Computed values

crystal & symmetry & case & functional & remark & result & experiment \\
\hline
Cu$_{2}$CdGeTeS$_{3}$ & Cm, No. 8 & - & r²SCAN + spin-orbit coupling & The undoped crystal's own electrons and holes change the coefficient by 10 μV/K or more up to 10¹⁸ per cm³ at 600 K and up to 10¹⁹ at 900 K, and the second set's often at heavier doping and lower temperature too. Those values, of which some even have their sign reversed, hang on the gap, and on giving electrons and holes the same relaxation time. r2SCAN usually makes a gap too narrow. HSE06 gives these bands a gap of 1.17 eV & undoped Seebeck coefficient (best conducting, 300 K) -256 μV/K; undoped Seebeck coefficient (best conducting, 600 K) -125 μV/K; undoped Seebeck coefficient (best conducting, 900 K) -83 μV/K; undoped Seebeck coefficient (second, 300 K) -677 μV/K; undoped Seebeck coefficient (second, 600 K) -342 μV/K; undoped Seebeck coefficient (second, 900 K) -237 μV/K & - \\
Cu$_{2}$CdSnTe$_{3}$S & Cm, No. 8 & - & r²SCAN+rVV10 & - & elastic constant (C44) 29.3 GPa; elastic constant (C55) 28.0 GPa; elastic constant (C66) 13.0 GPa; elastic constant (C15) -1.1 GPa; elastic constant (C25) 0.6 GPa; elastic constant (C35) -0.5 GPa & - \\
lead metastannate & R$\bar{3}$, No. 148 & at 6 GPa & r²SCAN & - & volume 15 Å³/atom & PbSnO3 (Fd-3m) at ambient pressure: volume 15.39 Å³/atom (diffraction) \\
60In$_{2}$O$_{3}$-21.8Ga$_{2}$O$_{3}$-18.2SnO$_{2}$ glass (mol%) & - & - & r²SCAN+rVV10 & a learned potential made the glass; this method failed its lab check; its conductivities tend to be low & Allen-Feldman thermal conductivity (600 K) 0.918 W/(m K) & - \\
BaBi$_{2}$O$_{6}$(2$\bar{1}$$\bar{1}$2) surface & P$\bar{3}$1m, No. 162 & - & r²SCAN & - & surface energy 0.8 J/m2 & - \\
CaCo$_{5}$As$_{3}$ & Cmcm, No. 63 & - & r²SCAN & - & bulk modulus 129 GPa & - \\
Ti$_{6}$N$_{2}$O & P$\bar{3}$1m, No. 162 & - & vdW-DF3-opt2 & - & density of states within about 0.2 eV of the Fermi level 0.897 states/eV per atom & - \\
LiSrWF$_{8}$ & I$\bar{4}$, No. 82 & - & r²SCAN+U & - & field gradient Vzz (Li) 0.23 ×10²¹ V/m²; field gradient's asymmetry (Li) 0.00; quadrupole coupling size (Li) 0.226 MHz; highest NQR line (Li) 0.113 MHz; field gradient Vzz (Sr) -6.28 ×10²¹ V/m²; field gradient's asymmetry (Sr) 0.00 & - \\
Gd$_{2}$Re$_{2}$Si$_{2}$B & C2/m, No. 12 & - & r²SCAN & - & plasma frequency 3.15 eV; rms Fermi velocity 3.67 ×10⁵ m/s; resistivity times mean free path 19.8 ×10⁻¹⁶ Ω m²; lowest plasma frequency 2.56 eV; highest plasma frequency 3.88 eV; resistivity times mean free path along best axis 13.1 ×10⁻¹⁶ Ω m² & - \\
Y$_{2}$Sc & I4/mmm, No. 139 & - & r²SCAN & - & formation energy 0.1 eV/atom & - \\
Ti$_{3}$Mo$_{2}$Zn & Cmmm, No. 65 & - & r²SCAN & - & interband ε2 (0.5 eV) 78; interband ε2 (0.75 eV) 58; interband ε2 (1 eV) 49; interband ε2 (1.25 eV) 36; interband ε2 (1.5 eV) 28; interband ε2 (2 eV) 26 & - \\
CsRuS$_{2}$ & C2/m, No. 12 & Mössbauer hyperfine parameters of 99Ru & r²SCAN+rVV10 & - & isomer shift against Ru metal (Ru) -0.28 mm/s; quadrupole coupling (Ru) -1.08 mm/s; field gradient Vzz (Ru) -13.9 ×10²¹ V/m²; field gradient's asymmetry (Ru) 0.04 & - \\